- Ba₄Nb₂O₉ [P321], temperature: 300: DFT (r2SCAN) max. principal κL (300 K, BTE, r2SCAN) 1.58 W/m-K, average LTC at 300 K excluding isotope scattering, from r2SCAN Boltzmann transport calculations 1.48 W/m-K, four-phonon (4ph) share of scattering among the phonons responsible for heat transport at 300 K from the Peierls–Boltzmann equation in r2SCAN 9.2 %, r2SCAN BTE mean free path Λ50 at 50% thermal conductivity accumulation at 300 K 32.0 nm, κ_lat along the a axis at 300 K from the phonon Boltzmann equation in r2SCAN 1.41 W/m-K, b-axis κl at T = 300 K obtained by solving the BTE with the r²SCAN functional 1.41 W/m-K
- YAgMgF6 [P42nm], F vacancy, site 4c at 0.17 0.17 0.51, in the growth that favours it most: r2SCAN with HSE06 band edges (remark: further charges may be stable) E_form (EF at midgap) 2.54 eV
- Ba₂PtZrO₆ [Fm3̄m], Zr vacancy (V_Zr): r2SCAN with HSE06 band edges (remark: further charges may be stable) (-4/-3) level relative to the valence band maximum 1.20 eV, (-4/-3) level's depth below the conduction band minimum 2.12 eV
- LaMgAuAg [R3m]: DFT-PBEsol lowest ω_opt(Γ) (< 0 if imaginary) 79.76 1/cm, 300 K lattice-scattering resistivity in the basal plane 16.86 μΩ·cm, phonon contribution to the c-axis resistivity at 300 K 37.95 μΩ·cm, electron-phonon coupling strength λ 0.433, electron mean free path (EMFP) at 300 K 6.097 nm
- orthorhombic MgGeN₂ [Pna2₁]: DD-RSH-CAM theoretical direct band gap 4.886 eV [expt.: MgGeN2 (Pna21): band gap = 4.28 eV (film, optical transmittance)]
- La₈RhGa₂ [C2/m]: DFT (r2SCAN) closest La–Rh contact distance 3.01 Å, closest La–Ga contact distance 3.17 Å
- Y₂RhIn [P4/mmm]: DFT (r2SCAN) CIE L* 74, CIE 1976 a* coordinate -2, CIELAB b* 2, CIE 1976 a,b chroma 3
- α-BaZn₂As₂: B3LYP enthalpy of formation -0.8 eV per atom
- Sc₅TiPt₆ [Immm]: DFT (r2SCAN) average atomic basin volume of scandium from Bader analysis 10.2 Å³, average atomic basin volume of titanium from Bader analysis 9.2 Å³, average atomic basin volume of platinum from Bader analysis 24.9 Å³
- Mn2TiO6 [P-31m]: r2SCAN+U bulk modulus B 243 GPa
- Sc6GaBi2 [P-62m]: DFT (r2SCAN) mean interband ε″ (800–2500 nm) 19
- Zr₂S [Pnnm]: DFT-PBEsol theoretical energy band gap 0.0 eV
- CoAg2Cu [P4/mmm]: DFT (LDA) atomic volume 13 Å³ per atom
- KNp(SO₄)₂ [P1̄], (010) surface plane, top layer O, then O and K, from the bulk band edges: DFT (r2SCAN) surface EA 2.6 eV
- Bi₂FeGaO₆ [Cm]: r2SCAN+U atomic volume 13 Å³ per atom
- Nowotny–Juza LiCdAs: DFT (r2SCAN) hole Fröhlich mass 0.37 m_0, electron Fröhlich mass 0.040 m_0
- V₃Pd₁₃ [Amm2]: DFT (r2SCAN) vanadium 3d density of states at the Fermi energy per eV per vanadium atom 1.42, palladium 4d density of states at the Fermi energy per eV per palladium atom 0.47
- HfPdSi [P2₁/m]: DFT (r2SCAN) ρλ along the worst axis 66.2 ×10⁻¹⁶ Ω m²
- Sr₂ZnSn₃ [P6₃/mmc]: DFT (r2SCAN) elastic shear modulus 27.8 GPa, E-modulus 67.9 GPa, Poisson's ratio σ 0.22, mass density 5.42 g cm⁻³, inverse volume compressibility 38.4 GPa, universal elastic anisotropy index 0.44
- Li₂CuSbS₄ [Pc], (001)-plane biaxial strain: +2%, cell clamped out of plane: DFT (LDA) theoretical direct band gap 0.835 eV
- ZnAl2S4 [I-4], at 300 K: DFT (r2SCAN) frequency ω at which the normalized cumulative κL of 100 nm grains reaches 50% 71 1/cm, frequency ω at which the normalized cumulative κL of 100 nm grains reaches 90% 140 1/cm
- ordered Ba₀.₃₇₅Ca₀.₆₂₅ [P4mm]: DFT (r2SCAN) average atomic basin volume of barium from Bader analysis 47.9 Å³, average atomic basin volume of calcium from Bader analysis 53.4 Å³
- Mg₆NiO₈ [Fm3̄m]: r2SCAN+U bulk modulus divided by modulus of rigidity 1.34, longitudinal wave velocity 9.01 km/s, vt 5.51 km/s, average acoustic velocity 6.09 km/s, Debye temperature TD 852 K, minimum phonon thermal conductivity 2.5 W/m-K
- MgCu4Ge [F-43m]: DFT (r2SCAN) mean interband ε″ (800–2500 nm) 62
- Nd₄Zr₃TiO₁₄ [R3̄m]: hybrid DFT (HSE06) (remark: 4f levels left out) theoretical direct band gap 4.90 eV
- Co3B7O13Cl [R3c]: r2SCAN+U mean atoms-in-molecules (AIM) charge on Co 1.44 e, mean atoms-in-molecules (AIM) charge on B 2.44 e, mean atoms-in-molecules (AIM) charge on O -1.59 e, mean atoms-in-molecules (AIM) charge on Cl -0.70 e
- Cu₂CdSiS₄ [I4̄2m]: DFT (r2SCAN) energy above the convex hull 0.0 meV atom⁻¹, cohesive energy (E_coh) 3.81 eV per atom, mass density 4.31 g cm⁻³ [expt.: Cu2CdSiS4 (orthorhombic, Pmn21): density = 4.27 g/cm³ (X-ray density)]
- Cd4SeTe3 [P4/mmm]: HISS (remark: without LO-TO splitting) maximum zone-center phonon frequency (no LO-TO splitting) 144 1/cm
- Ta₂VFeCo₂ [C2/m]: TASK DOS within ~0.2 eV of EF 1.052 states/eV per atom
- MgZnRhO₄ [Imma], (110) surface plane, top layer MgRhO₄, then Zn: DFT (r2SCAN) E_vac − EF 5.5 eV
- K₃MnCl₅ [I4/mcm]: DFT-PBEsol net magnetic moment μ 0.6 Bohr magnetons per atom
- Sc₃Au₃Sb₄ [I4̄3d], temperature: 600, bands: hse06, carriers: holes, doping: 19: strained cells' stresses (r2SCAN+rVV10) longitudinal modulus M passed to AMSET 146 GPa